Calculated properties

chalcopyrite zinc germanium diarsenide (I-42d)
functional: r2SCAN+rVV10
shear modulus G: 44 GPa
Young's modulus: 110 GPa

ScHfAl6 (P4/mmm)
functional: DFT-r2SCAN
shear modulus G: 75.7 GPa
Young's modulus: 183 GPa
Poisson's ratio σ: 0.21
mass density: 4.74 g/cm3
bulk modulus B: 103 GPa
universal anisotropic index: 0.00

ScMo2O7F (P2/c)
functional: DFT-r2SCAN
shear modulus G: 53.0 GPa
Young's modulus: 138 GPa
Poisson's ratio σ: 0.30
mass density: 4.25 g/cm3
bulk modulus B: 112 GPa
universal anisotropic index: 0.89

Eu3Sb5O12 (I-43m)
functional: DFT-r2SCAN
shear modulus G: 42.7 GPa
Young's modulus: 105 GPa
Poisson's ratio σ: 0.23
mass density: 6.43 g/cm3
bulk modulus B: 64.8 GPa
universal anisotropic index: 0.06

La2CoF8 (C2/m)
functional: r2SCAN+U
shear modulus G: 23.9 GPa
Young's modulus: 65.4 GPa
Poisson's ratio σ: 0.37
mass density: 4.83 g/cm3
bulk modulus B: 82.8 GPa
universal anisotropic index: 12

NiAlS2 (I212121)
functional: DFT-r2SCAN
shear modulus G: 36.1 GPa
Young's modulus: 95.6 GPa
Poisson's ratio σ: 0.33
mass density: 3.50 g/cm3
bulk modulus B: 91.0 GPa
universal anisotropic index: 0.63

NiCu (P-6m2)
functional: DFT-r2SCAN
shear modulus G: 73.4 GPa
Young's modulus: 195 GPa
Poisson's ratio σ: 0.33
mass density: 9.31 g/cm3
bulk modulus B: 192 GPa
universal anisotropic index: 0.54
lab value: Cu0.5Ni0.5 (alloy, Fm-3m): Young's modulus = 200 GPa (film, homogeneous annealed foil, (111) texture, in-plane, microtensile test)

V5RuSi2 (P-4m2)
functional: DFT-r2SCAN
shear modulus G: 139 GPa
Young's modulus: 348 GPa
Poisson's ratio σ: 0.25
mass density: 6.74 g/cm3
bulk modulus B: 229 GPa
universal anisotropic index: 0.06

IrP3O9 (Cc)
functional: DFT-r2SCAN
shear modulus G: 41 GPa
Young's modulus: 102 GPa

CoRu (Pmma)
functional: DFT-r2SCAN
shear modulus G: 131 GPa
Young's modulus: 334 GPa

Hf3GaC2 (P63/mmc)
functional: DFT-r2SCAN
shear modulus G: 130 GPa
Young's modulus: 310 GPa
Poisson's ratio σ: 0.20
mass density: 11.6 g/cm3
bulk modulus B: 169 GPa
universal anisotropic index: 0.06

NiMn2S4 (Fd-3m)
functional: DFT-r2SCAN
shear modulus G: 40 GPa
Young's modulus: 102 GPa

PdCuZn2 (P4/mmm)
functional: DFT-r2SCAN
shear modulus G: 42.3 GPa
Young's modulus: 116 GPa
Poisson's ratio σ: 0.37
mass density: 9.40 g/cm3
bulk modulus B: 146 GPa
universal anisotropic index: 3.3

La2AgAuZn4 (Amm2)
functional: DFT-r2SCAN
shear modulus G: 23.9 GPa
Young's modulus: 64.7 GPa
Poisson's ratio σ: 0.36
mass density: 8.47 g/cm3
bulk modulus B: 74.9 GPa
universal anisotropic index: 1.3

AgZn2F5 (Cmcm)
functional: r2SCAN+rVV10
shear modulus G: 21 GPa
Young's modulus: 58 GPa

SrBi4Si3O13 (P63)
functional: DFT-r2SCAN
shear modulus G: 48.4 GPa
Young's modulus: 120 GPa
Poisson's ratio σ: 0.24
mass density: 6.90 g/cm3
bulk modulus B: 76.7 GPa
universal anisotropic index: 0.09

chromium monoboride (CrB) (Pnma)
functional: DFT-r2SCAN
shear modulus G: 190 GPa
Young's modulus: 434 GPa
Poisson's ratio σ: 0.14
mass density: 6.18 g/cm3
bulk modulus B: 201 GPa
universal anisotropic index: 0.30
lab value: CrB (Cmcm): bulk modulus = 269 GPa (powder, X-ray diffraction under hydrostatic compression); CrB (orthorhombic, Cmcm): density = 6.17 g/cm³

Sc4Co5Al (P4/mmm)
functional: DFT-r2SCAN
shear modulus G: 71.1 GPa
Young's modulus: 175 GPa
Poisson's ratio σ: 0.23
mass density: 5.67 g/cm3
bulk modulus B: 108 GPa
universal anisotropic index: 0.12

ZnVN2 (I-42d)
functional: DFT-r2SCAN
shear modulus G: 58 GPa
Young's modulus: 157 GPa

Ba6Pt2As (C2/m)
functional: r2SCAN+rVV10
shear modulus G: 6.1 GPa
Young's modulus: 16.0 GPa
Poisson's ratio σ: 0.31
mass density: 5.09 g/cm3
bulk modulus B: 12.4 GPa
universal anisotropic index: 2.4

Na2InAlS4 (I-4)
functional: r2SCAN+rVV10
shear modulus G: 10 GPa
Young's modulus: 28 GPa

MgTi3N4 (Cmmm)
functional: DFT-r2SCAN
shear modulus G: 200 GPa
Young's modulus: 478 GPa
Poisson's ratio σ: 0.19
mass density: 4.87 g/cm3
bulk modulus B: 261 GPa
universal anisotropic index: 0.00

La2NiSn4 (Amm2)
functional: DFT-r2SCAN
shear modulus G: 37.5 GPa
Young's modulus: 94.5 GPa
Poisson's ratio σ: 0.26
mass density: 7.30 g/cm3
bulk modulus B: 64.6 GPa
universal anisotropic index: 0.47

ordered Hf0.25Zr0.75N (Pm-3m)
functional: DFT-r2SCAN
shear modulus G: 161 GPa
Young's modulus: 403 GPa

LiNi6Si4 (P-6m2)
functional: DFT-r2SCAN
shear modulus G: 59 GPa
Young's modulus: 159 GPa

Sr2Cu4Ge3Si (P-4m2)
functional: DFT-r2SCAN
shear modulus G: 42.0 GPa
Young's modulus: 108 GPa
Poisson's ratio σ: 0.28
mass density: 6.20 g/cm3
bulk modulus B: 81.9 GPa
universal anisotropic index: 0.10

Sc6IrO12 (R-3)
functional: DFT-r2SCAN
shear modulus G: 76.7 GPa
Young's modulus: 201 GPa
Poisson's ratio σ: 0.31
mass density: 5.06 g/cm3
bulk modulus B: 178 GPa
universal anisotropic index: 0.64

LaAuSc2Te6 (Cmc21)
functional: DFT-r2SCAN
shear modulus G: 15 GPa
Young's modulus: 38 GPa

orthorhombic BiSbSe3 (Pnma)
functional: r2SCAN+rVV10
shear modulus G: 15 GPa
Young's modulus: 39 GPa

Sc3Ni2CuAl3 (P-62m)
functional: DFT-r2SCAN
shear modulus G: 56.9 GPa
Young's modulus: 146 GPa
Poisson's ratio σ: 0.29
mass density: 4.59 g/cm3
bulk modulus B: 113 GPa
universal anisotropic index: 1.5

BaSn2O3 (C2/c)
functional: r2SCAN+rVV10
shear modulus G: 20 GPa
Young's modulus: 54 GPa

Ho5In3 (I4/mcm)
functional: DFT-r2SCAN
shear modulus G: 26.4 GPa
Young's modulus: 68.9 GPa
Poisson's ratio σ: 0.31
mass density: 8.83 g/cm3
bulk modulus B: 58.2 GPa
universal anisotropic index: 2.1